{"compound": "UTl4Se4", "space_group": "No. 12", "method": "r2SCAN+rVV10", "electron DOS effective mass [m_0]": 2.2, "NC (300 K) [cm^-3]": 8.3e+19, "energy offset of the next same-spin conduction band [eV]": 0.10, "absolute energy difference between the majority- and minority-spin conduction band edges [eV]": 0.44, "effective mass (holes) [m_0]": 3.0, "density of states effective mass of holes [m_0]": 5.6}
{"compound": "melt-quenched amorphous Fe0.69Nb0.07Ge0.06B0.18", "method": "r2SCAN meta-GGA", "remark": "a learned potential made the glass", "specific heat capacity in the harmonic approximation at 100 K [J/g·K]": 0.223, "specific heat capacity in the harmonic approximation at 150 K [J/g·K]": 0.314, "specific heat capacity in the harmonic approximation at 200 K [J/g·K]": 0.367, "specific heat capacity in the harmonic approximation at 250 K [J/g·K]": 0.399, "specific heat capacity in the harmonic approximation at 300 K [J/g·K]": 0.420, "specific heat capacity in the harmonic approximation at 400 K [J/g·K]": 0.445}
{"compound": "AlNiFrF6", "space_group": "No. 74", "system": "temp. 600 K", "method": "r2SCAN+U", "lattice thermal conductivity along the a axis within a single 100 nm grain [W/(m K)]": 1.7, "lattice contribution to the thermal conductivity along b within one grain of size 100 nm [W/(m K)]": 1.1, "κL along c in a single 100 nm grain [W/(m K)]": 1.0}
{"compound": "Cr2CoC", "space_group": "Pnma", "method": "r2SCAN meta-GGA", "elastic tensor component C44 [GPa]": 81.7, "elastic tensor component C55 [GPa]": 158, "elastic tensor component C66 [GPa]": 153}
{"compound": "ScNi4As2", "space_group": "P42/mnm", "method": "DFT (PBEsol)", "volume [Å3/atom]": 13.0}
{"compound": "Co4IrTa", "space_group": "No. 216", "method": "mBEEF", "net magnetization [μ_B/atom]": 1.15}
{"compound": "Zn3Au4", "space_group": "No. 148", "method": "r2SCAN meta-GGA", "imaginary part of the interband dielectric function at 3 eV": 8.7, "imaginary part of the interband dielectric function at 5 eV": 4.0}
{"compound": "LaFI2", "space_group": "P63/mmc", "method": "OFR2", "electron band mass [m_0]": 1.40}
{"compound": "Li3BN2", "space_group": "No. 136", "method": "HSE06 hybrid DFT", "theoretical bandgap [eV]": 4.67}
{"compound": "InTe", "space_group": "P-6m2", "method": "r2SCAN+rVV10", "energy above hull (E_hull) [meV atom⁻¹]": 0.0, "atomisation energy per atom [eV/atom]": 3.01, "mass density [g/cc]": 5.63, "heat of formation with spin-orbit effects included [eV/atom]": -0.434, "measured": "InTe (I4/mcm): density 6.29 g/cm³ (298 K), formation enthalpy -71.2 kJ/mol (298.15 K, direct synthesis in a calorimetric bomb)"}
{"compound": "Sr2Ca2SbBiO", "space_group": "No. 107", "system": "As-for-Bi substitution (As_Bi), substituted fraction x = 1/5", "method": "RS-DDH", "theoretical largest Eg near the Fermi energy [eV]": 1.475, "theoretical HOMO-LUMO gap [eV]": 1.475}
{"compound": "LiSr2Ge3", "space_group": "Fddd", "method": "r2SCAN meta-GGA", "smallest germanium–germanium separation d_min [angstrom]": 2.49, "NN Li–Ge separation [angstrom]": 2.51, "NN Sr–Ge separation [angstrom]": 3.31}